Computed values

rock-salt MgSe (Fm-3m) by DFT-PBEsol => conduction-band effective mass 0.28 m_0
Cl1 Ga1 (Cmcm) by rev-vdW-DF2 => formation enthalpy -0.87 eV/atom
Sb1 Sr1 (P63/mmc), gap: own, wavelength: 589, thickness: 500 by DFT (r2SCAN) => birefringence at a wavelength of 589 nm 0.236
B3 O6 Y1 (C2/c) by r²SCAN+rVV10 (remark: without LO-TO splitting) => highest-frequency Γ mode without LO–TO splitting 1465 cm-1
spinel ZnCr2Se4 by PBE+U (remark: without LO-TO splitting) => highest-frequency Γ mode without LO–TO splitting 287 cm-1; vs experimental value: highest zone-centre phonon = 297 cm⁻¹ (infrared spectroscopy)
Ti2ClF7 (Cm) by r²SCAN+rVV10 => bulk modulus B0 27 GPa
Ge1 Mg1 Ni1 (P4/nmm) by r²SCAN+rVV10 => mean atomic volume 15.4 Å³ per atom; vs experimental value: Ge1 Mg1 Ni1 (Pnma): volume = 15.25 Å³/atom (293 K, diffraction)
B4 Ce1 Rh4 (P42/nmc) by DFT (r2SCAN) => formation enthalpy -0.60 eV/atom
wurtzite InN (P63mc), +1.2% biaxial strain in the (0001) plane by DFT-PBEsol => strain component in the direction normal to (0001) -0.978 %
Au1 Br4 K2 (P4/mmm) by DFT (r2SCAN) => theoretical density 4.08 g/cm^3, E_compound − E_competing phases 30 meV per atom, E_coh 2.72 eV/atom
Fe3VO6 (R-3) by r²SCAN+U => site magnetic moment (max.) 3.89 μB, magnetization 0.34 T, FM stabilisation energy against the most favourable competing order -218 meV per magnetic atom
Cs1 Sb2 Zn1 (P21/c) by DFT (r2SCAN) => E_compound − E_competing phases 31 meV per atom, E_coh 2.18 eV/atom